Calculated properties

Experimentally, InTe (Fm-3m) has a superconducting temperature of 3.5 K (NaCl type, high-pressure phase, approximate) and an electron–phonon coupling constant of 0.63 (cubic rocksalt, by McMillan's formula, specific heat with McMillan formula). Calculations on InTe (Fm-3m) (spin-orbit: if heavy) with Eliashberg theory (on r2SCAN's linear response, with PBEsol's spin-orbit correction) yield an isotropic Migdal–Eliashberg critical temperature of 3.5 K, an anisotropic Eliashberg Tc (r2SCAN, with any spin-orbit correction) of 3.6 K, a total EPC strength of 0.81, a r2SCAN logarithmically averaged phonon energy ħω_log, with the spin-orbit coupling correction if any of 8.2 meV, a Sommerfeld coefficient γ (r2SCAN, SOC-corrected where applicable) of 3.77 mJ/(mol K²) and a clean-limit London penetration depth (r2SCAN, with any spin-orbit correction) of 40 nm. With isotropic Eliashberg theory in r2SCAN, we obtain for Mg₂RuSi₂ (No. 12) an isotropic Migdal–Eliashberg critical temperature of 0.2 K.